Computed values

- Au1 In1 Y2 (Amm2, No. 38): r2SCAN meta-GGA per-atom electron population of the occupied In(5p) states 2.7, EF-referenced center of mass of the occupied In 5p partial DOS -1.85 eV
- L10 MnIr: r2SCAN meta-GGA combined compliance S11 + S12 (0 K) 3.05 1/TPa, 0 K compliance matrix element S13 -1.55 1/TPa, 0 K compliance matrix element S33 4.70 1/TPa
- calcium hafnate (Imma, No. 74): r2SCAN meta-GGA electric field gradient Vzz at Ca -2.97 ×10²¹ V/m², calcium electric field gradient (EFG) asymmetry parameter 0.51, magnitude of CQ(Ca) 2.93 MHz, highest nuclear quadrupole resonance frequency of calcium 0.610 MHz, electric field gradient Vzz at Hf -7.07 ×10²¹ V/m², hafnium electric field gradient (EFG) asymmetry parameter 0.17
- Zr2TiSnO8 (P2): r2SCAN meta-GGA (remark: signs depend on the cell's orientation) piezoelectric constant d34 -3.2 pC/N, piezoelectric constant d36 5.9 pC/N
- C1 La1 N2 O2 Y1 (P3m1, No. 156): r2SCAN meta-GGA Raman shift of the strongest line 211 1/cm, area percentage of the strongest Raman peak 36, Raman scattering efficiency of the most intense mode 320 ×10⁻⁹ per cm per sr, total Raman efficiency S_tot 900 ×10⁻⁹ per cm per sr, average high-frequency dielectric constant ε∞ 3.90
- germanium dioxide (C2/m, No. 12): DFT (PBEsol) lowest zone-center optical phonon frequency (negative if imaginary) 135.9 1/cm, directionally averaged lattice thermal conductivity κL at 300 K 28.25 W/mK, lattice thermal conductivity (κxx + κyy + κzz)/3 at 300 K with one isotope per element 29.28 W/mK; vs lab value: GeO2 (P42/mnm): thermal conductivity = 52.9 W/(m K) (film, 1100 nm, along c, 300 K, time-domain thermoreflectance)
- BaMnMoO6 (P312): r2SCAN+U shifted to the HSE06 gap n(0) 2.19, electronic dielectric constant 4.79, 589 nm refractive index 2.29, zero-frequency electronic birefringence Δn(0) 0.140, Δn(589 nm) 0.171, Abbe number (νd) 15
- Mo2 O15 W3 (Pnma, No. 62): HSE06 hybrid DFT calculated Eg^dir 2.74 eV, calculated Eg^SOC 2.71 eV
- double perovskite Sr2DyNbO6, Dy vacancy, in the growth that favours it most: r2SCAN with HSE06 band edges ΔHf (EF = E_VBM + Eg/2) 1.57 eV
- B1 Mo1 Ti1(111) surface (Cmcm, No. 63): r2SCAN meta-GGA specific surface energy 2.89 J/m²
- γ-Bi2MoO6(110) on a TiO2(100) (P4_2/mnm) substrate: r2SCAN+rVV10 interface separation energy 0.649 J/m², closest atomic contact across the interface 1.96 Å, interfacial dipole -1.17 eV
- Ag3 Pd3 Pt1 (R-3, No. 148): r2SCAN meta-GGA minimum Pd–Pt interatomic distance 2.76 Å, minimum Pd–Ag interatomic distance 2.77 Å
- Ga2 La1 Rh3 (P6/mmm, No. 191): r2SCAN meta-GGA real part of the dielectric constant at a wavelength of 633 nm -0.55, imaginary permittivity ε″ at 633 nm 17
- As4 Be1 Ge2 Zn1 (I-42m, No. 121), hole-type charge carriers: HSE06 with spin–orbit coupling maximum power factor divided by relaxation time at 300 K with a Seebeck coefficient magnitude of at least 100 μV/K 6.0 ×10¹⁰ W/(m K² s), maximum power factor divided by relaxation time at 600 K with a Seebeck coefficient magnitude of at least 100 μV/K 27 ×10¹⁰ W/(m K² s)
- TlZnRuCl6 (P312): r2SCAN+rVV10 electric field gradient Vzz at Tl -7.87 ×10²¹ V/m², thallium electric field gradient (EFG) asymmetry parameter 0.11, electric field gradient Vzz at Zn 1.05 ×10²¹ V/m², zinc electric field gradient (EFG) asymmetry parameter 0.08, magnitude of CQ(Zn) 3.09 MHz, highest nuclear quadrupole resonance frequency of zinc 0.925 MHz
- a-O60La40, O-site C, mean over sites: HSE06 hybrid DFT (remark: this method failed its lab check; a learned potential made the glass) transition level (−/+) above Ev 3.53 eV, transition level (−/+) below Ec 1.25 eV, transition level (2−/0) above Ev 3.42 eV, transition level (2−/0) below Ec 1.36 eV, transition level (2−/+) above Ev 3.44 eV, transition level (2−/+) below Ec 1.33 eV
- TlAgMn2Br8 (P-3): HSE06 hybrid DFT calculated bandgap 0.20 eV
- La2 Pd3 Pt1 Zn4 (P-4m2, No. 115): r2SCAN meta-GGA volume-normalized absorption cross section of a small nanosphere in water (400–700 nm) 23 μm²/μm³, volume-normalized absorption cross section of a small nanosphere in water (700–1350 nm) 5.0 μm²/μm³
- Al6 Pd1 Si4 Y2 (R-3m, No. 166): r2SCAN meta-GGA ⟨ε2^inter⟩ (800–2500 nm) 19
- Pb9Sb8S21 (C2/c), +2.25% shear strain between [100] and [010]: HSE06 hybrid DFT calculated bandgap 2.20 eV; vs lab value: unstrained Pb9Sb8S21 (semseyite, C2/c): band gap = 1.5 eV
- ZnO/Mg0.125Zn0.875O on In0.125Ga0.875N(0001): HSE06 with spin–orbit coupling (remark: this method failed a lab check: barrier for holes) valence band lineup (ZnO measured from Mg0.125Zn0.875O) 0.103 eV
- a-SnO2–ZrO2 (71 mol% SnO2, 29 mol% ZrO2): r2SCAN+rVV10 (remark: a learned potential made the glass; this method failed its lab check; its conductivities tend to be low) kAF (T = 300 K) 0.882 W/mK, thermal diffusivity D at T = 300 K 0.361 mm²/s
- FeRh4Pt5 (Pmmm): r2SCAN meta-GGA electric field gradient Vzz at Fe 1.77 ×10²¹ V/m², iron electric field gradient (EFG) asymmetry parameter 0.47
- C10H7BF2 (P21/c): r2SCAN+rVV10 heat of formation -0.39 eV/atom